crystal	space group	system	method	remark	result	experiment
C13H10N4O5	C2, No. 5	-	HSE06+D3	-	computed Eg^dir 3.058 eV	-
BaBe2Si2O7	Pmn2_1, No. 31	-	HSE06	-	computed band-gap energy 7.6 eV	-
lithium silver indium telluride (LiAg3In4Te8)	P-4, No. 81	-	r2SCAN	-	rigidity modulus 13 GPa; Young's modulus 36 GPa	-
Si24.7Al17.2O23.8N34.3 glass	-	-	r2SCAN+rVV10	a learned potential made the glass	mean Z*_Al 2.78 e; mean Z*_N -2.33 e; mean Z*_O -1.96 e; mean Z*_Si 3.18 e	-
MgB2O4	Pbcn	-	r2SCAN	-	magnetization M 0.0 μB/atom	-
Ca-Pt-Sn compound Ca2Pt3Sn	R-3m, No. 166	substitutional Al on the Pt site, 1 in 12	PET-OMat-S (machine-learned potential)	-	substitution energy E_sub 0.5 eV	-
Al3P2As	P3m1, No. 156	+0.75% biaxial strain in the (0001) plane	r2SCAN	-	mean atomic volume 21 Å3/atom	-
Y-Au-Ga compound YAuGa3	I-4m2, No. 119	-	r2SCAN	-	real part of the dielectric function at 633 nm 2.6; imaginary permittivity ε″ at 633 nm 22	-
scandium phosphide (Sc7P3)	P6_3mc, No. 186	(10-11) facet	r2SCAN	-	E_surf 1.3 J m⁻²	-
Au-Cu-Co-Sn compound AuCuCoSn	Pmmm, No. 47	-	LDA	-	density of states N(E) averaged over approximately EF ± 0.4 eV 0.665 states/eV per atom	-
ordered Sc0.6Al0.4N	I4/mmm, No. 139	-	PBEsol	-	G_Hill 169.9 GPa; VRH Young's modulus 405.7 GPa; elastic stiffness constant C11 461.7 GPa; elastic stiffness constant C12 66.95 GPa; elastic stiffness constant C13 131.4 GPa	-
silver indium selenide (AgInSe2)	R-3m, No. 166	-0.75% biaxial strain in the (11-20) plane	MACE-MPA-0 (machine-learned potential)	-	mean atomic volume 23 Å3/atom	unstrained AgInSe2 (I-42d): volume = 27.00 Å³/atom (diffraction)
zinc tantalum oxide (ZnTa2O6)	Imm2, No. 44	-	r2SCAN	signs depend on the cell's orientation	second-order non-linear optical coefficient d33 -13.5 pm/V; second-order non-linear optical coefficient d32 3.47 pm/V; second-order non-linear optical coefficient d31 2.19 pm/V	-
monoclinic HfO2	P21/c	Nb on Hf's site next to S on O's site	HSE06	a level of Nb_Hf–S_O may be missing	acceptor ionization energy (-1/0) 4.27 eV; charge-state transition level (-1/0) under the CBM 1.41 eV	-
Mg-Rh-In compound Mg2RhIn3	P6_3/mmc, No. 194	-	r2SCAN	-	mean atoms-in-molecules (AIM) basin volume for Mg 8.3 Å^3; mean atoms-in-molecules (AIM) basin volume for Rh 27.3 Å^3; mean atoms-in-molecules (AIM) basin volume for In 27.4 Å^3	-
Ir(111) on ScB2(10−11) (aluminium diboride structure)	-	-	r2SCAN+rVV10	this method failed its lab check	work of separation W_sep 4.34 J m⁻²; Wad (capped at 2γ_metal) 4.34 J m⁻²; contact angle (CA) 61 °	-
Y-Ni-Sn compound Y12Ni5Sn	Immm, No. 71	-	r2SCAN	-	rigidity modulus 26.6 GPa; Young's modulus 69.4 GPa; negative ratio of transverse to axial strain 0.30; density ρ 5.48 g/cm³; bulk modulus B 59.0 GPa; universal elastic anisotropy (AU) 0.16	-
C24H16CoN10Se2	P-1	-	r2SCAN+rVV10	-	E_hull 270 meV/atom; E_coh per atom 5.21 eV/atom; density ρ 1.89 g/cm³	-
Ba-Pt-Ga compound BaPt2Ga2	P2_1/c, No. 14	-	r2SCAN	-	density of electronic states at εF 0.38 per eV per atom	-
holmium iridium germanide (Ho4Ir7Ge6)	Im-3m, No. 229	-	r2SCAN	metallic, and in good metals electrons carry most of the heat	Wiedemann–Franz electronic thermal conductivity at room temperature 18 W/m·K; K/G 1.64; longitudinal speed of sound 4.77 km/s; speed of sound (transverse waves) 2.77 km/s; average acoustic velocity 3.07 km/s; θD 356 K; minimal lattice thermal conductivity (k_min) 0.87 W/m·K	-
Ni-Cu-Al compound NiCu5Al6	Cmmm, No. 65	-	r2SCAN+rVV10	-	computed band-gap energy 0.0 eV	-
Zr4C2PS	P-6m2, No. 187	-	r2SCAN	-	average interband contribution to Im(ε) in the 800–2500 nm range 21	-
Hf-Co-Al compound HfCoAl5	P4/mmm, No. 123	-	r2SCAN	-	rigidity modulus 86.3 GPa; Young's modulus 210 GPa; negative ratio of transverse to axial strain 0.22; density ρ 5.61 g/cm³; bulk modulus B 124 GPa; universal elastic anisotropy (AU) 0.09	-
TiTa2Rh9	P4/mmm	-	r2SCAN	-	modulus of the tantalum nuclear quadrupole coupling e²Qq/h 58.8 MHz; highest NQR transition frequency for Ta 12.6 MHz	-
Am2O2Se	P-3m1, No. 164	-	r2SCAN	-	computed band-gap energy 0.0 eV	-
ordered Hg0.5Zn0.5S0.75Se0.25	Cm, No. 8	-	r2SCAN	-	mh* (harmonic average over directions) 0.251 mₑ	-
K2ZrTeS2	Cmcm, No. 63	-	r2SCAN+rVV10	-	3p-projected electron count per K site in the occupied bands 6.0; occupied K 3p band centre relative to the VBM -13.89 eV; 4d-projected electron count per Zr site in the occupied bands 2.7; 5s-projected electron count per Te site in the occupied bands 1.8; occupied Te 5s band centre relative to the VBM -9.80 eV; 5p-projected electron count per Te site in the occupied bands 4.8	-
corkite (PbFe3(PO4)(SO4)(OH)6)	-	-	HSE06	-	maximum absolute site-projected moment within Fe spheres 4.06 μ_B	-
MgEr on a ZnO(0001) substrate	-	-	r2SCAN	-	interfacial energy -9.29 J m⁻²	-
SrLaInO4	Pca21	Sn on In's site	HSE06	-	charge-state transition level (-1/+1) referenced to the VBM 3.79 eV; charge-state transition level (-1/+1) under the CBM 0.51 eV	-
silver cadmium aluminum oxide (AgCd2AlO4)	I-42m, No. 121	Cd-on-Ag antisite defect	HSE06	-	charge-state transition level (0/+1) referenced to the VBM 1.34 eV; donor ionization energy (0/+1) 0.02 eV	-
orthorhombic Ru2Si(010)/orthorhombic Si2N2O(110) stack	-	-	r2SCAN+rVV10	this method failed a lab check: work of separation	work of separation W_sep 2.07 J m⁻²	-